DFT results

r²SCAN run on GdY3O6 (C2) finished: magnetization M = 0.0 μB per atom
r²SCAN run on Au4PdTi (P21/m) finished: magnetization M = 0.0 μB per atom
r2SCAN+U run on cubic perovskite FeBaO3 finished: magnetization M = 0.8 μB per atom [observed: saturation moment per atom = 0.7 μB (cubic perovskite, powder, in a saturating field, magnetisation)]
r2SCAN+D3(BJ) run on vanadous chloride (VCl2) (C2/m), +4.5% shear strain between [010] and [001] finished: magnetization M = 0.0 μB per atom
r2SCAN+rVV10 run on AgGeF6 (C2/m) finished: magnetization M = 0.0 μB per atom
r²SCAN run on cubic strontium titanium trioxide (Pm-3m) finished: magnetization M = 0.0 μB per atom
r2SCAN+rVV10 run on α-BiLi finished: magnetization M = 0.0 μB per atom
HSE12 run on HgMn3Se2Te2 (P3m1) (remark: not the ground state) finished: magnetization M = 1.9 μB per atom
r²SCAN run on Ni2Fe7 (P-3m1) finished: magnetization M = 2.4 μB per atom
r2SCAN+rVV10 run on GaMg2PN4 (Pmn21) finished: magnetization M = 0.0 μB per atom
r2SCAN+rVV10 run on LiBaPaSe3 (P21/m) finished: magnetization M = 0.3 μB per atom
r²SCAN run on Cr2Ag2AsS6 (C2/m) finished: magnetization M = 0.0 μB per atom
r²SCAN run on CuRh9Fe2 (P4/mmm) finished: magnetization M = 0.0 μB per atom
r2SCAN+U run on ZrCrCoO5 (P21/c) finished: magnetization M = 0.0 μB per atom
r²SCAN run on K2CuCl2F2 (Cmce) finished: magnetization M = 0.1 μB per atom
r²SCAN run on RhNi8S8 (Fm-3m) finished: magnetization M = 0.2 μB per atom
HSE run on LiNi2O4 (Imma) (remark: the magnetic order is undecided) finished: magnetization M = 0.1 μB per atom
GGA-PBEsol run on IrOsW (I41/amd) finished: magnetization M = 0.0 μB per atom
r²SCAN run on Na2Sr4(O2)5 (P-1) finished: magnetization M = 0.0 μB per atom
r²SCAN run on RuCeRbH6 (F-43m) finished: magnetization M = 0.1 μB per atom
r²SCAN run on NbHf2Sb2 (P4/nmm) finished: magnetization M = 0.0 μB per atom
TPSS run on Co3Si (Pm-3m), +1.5% biaxial strain in the (111) plane, other dimensions held finished: magnetization M = 0.8 μB per atom
GGA-PBEsol run on (110) Ni5CoRh4 surface (C2/m), 10.5 Å film finished: magnetization M = 0.7 μB per atom
r²SCAN run on Mn3Ir9B4 (P-6m2) finished: magnetization M = 0.0 μB per atom